Calculated properties

r2SCAN meta-GGA predicts that Ni12Sn3Sb (P4/mmm) has a field gradient Vzz (Sb) of 0.37 ×10²¹ V/m², a field gradient's asymmetry (Sb) of 0.00, a quadrupole coupling size (Sb) of 4.92 MHz and a highest NQR line (Sb) of 1.48 MHz. RPBE predicts that the (110) surface of UIr2 (Fd-3m) has an adsorption energy of S by RPBE of -2.17 eV. r2SCAN+rVV10 shifted to the HSE06 gap predicts that C14H12ClIN2O3 (P-1) has a refractive index at long wavelengths of 1.82, an electronic permittivity of 3.31, a refractive index at 589 nm of 1.88, a birefringence at long wavelengths of 0.404, a birefringence at 589 nm of 0.460 and a Abbe number of 19. r2SCAN+U shifted to the HSE06 gap predicts that V5O12 (P21/c) has a refractive index at 589 nm (at 8° from c) of 2.29, a refractive index at 589 nm (along b) of 2.77 and a refractive index at 589 nm (nearly perpendicular to the bc plane) of 2.77. r2SCAN+rVV10 gives InGa2Bi2 (P4/mbm) an elastic constant (C11) of 56.8 GPa, an elastic constant (C12) of 40.7 GPa, an elastic constant (C13) of 38.2 GPa, an elastic constant (C33) of 71.0 GPa, an elastic constant (C44) of 21.1 GPa and an elastic constant (C66) of 8.0 GPa. r2SCAN + spin-orbit coupling predicts that Ag2GeTeO6 (R3) (remark: The undoped crystal's own electrons and holes change the coefficient by 10 μV/K or more up to 10¹⁸ per cm³ at 600 K and up to 10¹⁹ at 900 K, and the second set's often at heavier doping and lower temperature too. Those values, of which some even have their sign reversed, hang on the gap, and on giving electrons and holes the same relaxation time. r2SCAN usually makes a gap too narrow. HSE06 gives these bands a gap of 1.97 eV) has a undoped Seebeck coefficient (600 K) of -489 μV/K and a undoped Seebeck coefficient (900 K) of -337 μV/K. r2SCAN+rVV10 gives rock-salt CaTe a volume of 32.0 Å³/atom. Measurements on it find a volume of 31.93 Å³/atom (diffraction). r2SCAN meta-GGA predicts that TaFe2Ru9Ga6 (P-31m) has a formation energy of -0.35 eV/atom. r2SCAN meta-GGA gives SrHfO3 (Pnma) an elastic constant (C11) of 289 GPa, an elastic constant (C12) of 90.1 GPa, an elastic constant (C13) of 116 GPa, an elastic constant (C22) of 306 GPa, an elastic constant (C23) of 104 GPa and an elastic constant (C33) of 286 GPa. r2SCAN meta-GGA predicts that Ti5NbRu4 (P4/mmm) has a bulk modulus of 202 GPa. r2SCAN meta-GGA gives the (1-11) face of ScIn24Al7N32 (P1) a surface energy of 1.57 J/m2. r2SCAN+U gives Sr2PuRuO6 (P21/c) a nearest neighbours (Ru–O) of 1.97 Å, a nearest neighbours (Pu–O) of 2.18 Å and a nearest neighbours (Sr–O) of 2.53 Å. r2SCAN meta-GGA predicts that HfMnAuRh (F-43m) has an elastic constant C12 of 160.0 GPa, an elastic constant C44 of 65.97 GPa, a largest spin moment on one atom of 4.149 μB and a Poisson's ratio (Hill average) of 0.417. r2SCAN+rVV10 gives InGeSe (R-3m) a formation energy of -0.43 eV/atom. r2SCAN+rVV10 with HSE06 band edges predicts that the Ti self-interstitial (Ti_{i}) in Hf2TiS6 (C2/m) (remark: further charges may be stable) has a transition level above valence band (+4/+3) of 1.23 eV, a transition level below conduction band (+4/+3) of 0.08 eV, a transition level above valence band (+3/+2) of 1.26 eV, a transition level below conduction band (+3/+2) of 0.04 eV, a transition level above valence band (+2/+1) of 1.29 eV and a transition level below conduction band (+2/+1) of 0.02 eV. r2SCAN with HSE06 band edges predicts that C on N's site in Zr3O3N2 (Cm) (site 2a at 0.09 0 0.18) (remark: further charges may be stable) has an emission width at 300 K (electron capture at charge 0) of 0.52 eV.